Crystal, Space group, Case, experimental value, Method, Remark, Result
monoclinic La2Si2O7(001)/zircon-type CaCrO4(110) heterostructure, -, -, -, r2SCAN+rVV10 with HSE06 band edges, -, valence-band offset (La2Si2O7 minus CaCrO4) 0.44 eV; conduction-band offset (La2Si2O7 minus CaCrO4) 3.83 eV
AlInPSb, "Pmm2, no. 25", at 0.5 GPa, -, PET-MAD-S 1.6 (machine-learned potential), -, volume 27 Å³/atom
Ge4IrPt, "P4/mmm, no. 123", -, -, DFT (PBEsol), -, "single-crystal elastic constant C33 176.8 GPa; single-crystal elastic constant C44 32.38 GPa; Poisson's ratio (Hill) 0.407; polycrystalline longitudinal sound velocity 4.170 km s⁻¹; speed of sound (shear waves, polycrystal) 1.654 km s⁻¹; θD from the mean sound velocity 215.1 K"
F2FeNaO, "P63/mmc, no. 194", -, -, r2SCAN+U, -, ΔHf -2.5 eV atom⁻¹
CaP2Pd2Pu, "P-3m1, no. 164", -, -, DFT (r2SCAN), -, density of states at the Fermi level with spin-orbit coupling 0.61 per eV per atom
P5Sb, "P21/m, no. 11", -, -, DFT (r2SCAN), -, ρλ along the worst axis 153 ×10⁻¹⁶ Ω m²
CaMgF4, Cmc21, -, -, r2SCAN shifted to the HSE06 gap, -, refractive index for 589 nm light polarised parallel to the a-axis 1.43; b-axis refractive index at 589 nm 1.42; refractive index nc at 589 nm 1.43
Cs3La3PuO8, R-3m, -, -, DFT (r2SCAN), -, formation energy relative to the convex hull 19 meV atom⁻¹; crystal binding energy relative to isolated atoms 5.59 eV atom⁻¹; theoretical density 5.97 g/cc; heat of formation with spin-orbit effects included -2.944 eV atom⁻¹
In2Ga6Se7S, P3m1, -, -, r2SCAN-L, -, computed bandgap 1.0 eV
AsCdGePSn, "P1, no. 1", "(01-2) surface plane, Ge termination above Sn and, on the other side, As termination above P", -, DFT (r2SCAN), -, "surface energy averaged over both terminations 0.50 J/m²; average of the principal surface stresses (mean of both faces, tension positive) 1.1 N/m"
MoO5V2, "C2/c, no. 15", -, -, r2SCAN+U, -, theoretical density 5.26 g/cc; E_compound − E_competing phases 27 meV atom⁻¹
C18H16BNO4, Cc, -, -, r2SCAN+rVV10 shifted to the HSE06 gap, -, n∞ 1.76; high-frequency relative permittivity 3.11; refractive index n (λ = 589 nm) 1.81; Δn(λ → ∞) 0.215; double refraction for 589 nm light 0.241; Abbe number Vd 20
CaSc2Te3, P-3m1, -, -, r2SCAN+rVV10, -, volume 27 Å³/atom
Ca3Ni2Pd7, "R-3m, no. 166", -, -, DFT (r2SCAN), -, magnetic moment per atom 0.0 Bohr magnetons per atom
Fd-3m PrMg2(111) on P-3m1 CaMg2Bi2(0001), -, -, -, r2SCAN+rVV10 with HSE06 band edges, this method failed a lab check: a barrier's change between two metals on one substrate; 4f levels left out, φBn 0.264 eV
BiO4Yb, "P2/c, no. 13", -, -, DFT (r2SCAN), -, magnetic moment per atom 0.0 Bohr magnetons per atom
vanadium(II) oxide (VO), "Fm-3m, no. 225", -, -, DFT (r2SCAN), -, "site magnetic moment (max.) 2.12 μB; μ_0M_s 0.00 T; lowest energy among non-FM spin configurations, referenced to FM -405.1 meV per magnetic atom"
In3NbS6, "P21/m, no. 11", -, -, r2SCAN+rVV10, -, volume 22 Å³/atom
CuGa3Ti2, "Cm, no. 8", -, -, DFT (r2SCAN), -, ratio of absorption cross-section to particle volume for a small sphere suspended in water at wavelengths of 400 to 700 nm 12 μm²/μm³; ratio of absorption cross-section to particle volume for a small sphere suspended in water at wavelengths of 700 to 1350 nm 5.5 μm²/μm³
cadmium metasilicate (CdSiO3), "R-3, no. 148", -, "CdSiO3 (P21/c): band gap 5.1 eV (powder, 10 K, synchrotron UV-VUV luminescence excitation edge)", hybrid DFT (HSE06), -, computed bandgap 4.1 eV
Al8Pd7Si, "Cmmm, no. 65", middle pair, -, DFT (r2SCAN), -, density of states N(E) averaged over approximately EF ± 0.4 eV 0.252 states/eV per atom
Au4GaHg3Mg4, "P-43m, no. 215", -, -, TM, doubtful, density of states N(E) averaged over approximately EF ± 0.4 eV 0.424 states/eV per atom
triiron nitride (Fe3N), "C2221, no. 20", -, Fe3N (P6322): net moment 1.5 μB/atom, DFT (r2SCAN), -, magnetic moment per atom 0.0 Bohr magnetons per atom
Ni7As, Fm-3m, -, -, DFT (r2SCAN), -, real part of the dielectric constant at a wavelength of 633 nm -9.1; imaginary part of the relative permittivity at 633 nm 25
AgGaSiO4, I-4, -, -, hybrid DFT (HSE06), -, computed bandgap 3.6 eV
BaEu2F8, "C2/m, no. 12", -, -, hybrid DFT (HSE06), -, computed Eg^dir 5.26 eV
Cl8NaSbSn2, "P2/m, no. 10", -, -, r2SCAN+rVV10, -, electron effective mass at 2° from [101] 0.28 mₑ; electron effective mass at 5° from [10−1] 3.0 mₑ; electron effective mass along b 5.7 mₑ
C13H15Cl4NO4, "P21, no. 4", -, -, r2SCAN+rVV10, -, ΔHf -0.3 eV atom⁻¹
HgI12Mg2Sn3, "P-1, no. 2", (001) surface plane, -, DFT (r2SCAN), -, surface energy γ 0.0 J/m²
AsO3Y, "R-3, no. 148", -, -, r2SCAN+rVV10, -, EFG Vzz (O) 8.78 ×10²¹ V/m²; oxygen electric field gradient (EFG) asymmetry parameter 0.13; O quadrupolar coupling constant CQ (absolute value) 5.44 MHz; max. NQR freq. (O) 1.63 MHz
CrFeIr6, "P-6m2, no. 187", -, -, DFT (r2SCAN), -, magnetic moment per atom 0.1 Bohr magnetons per atom
AuGaPd2, "Fmmm, no. 69", -, -, DFT (r2SCAN), -, real part of the dielectric constant at a wavelength of 633 nm -6.2; imaginary part of the relative permittivity at 633 nm 26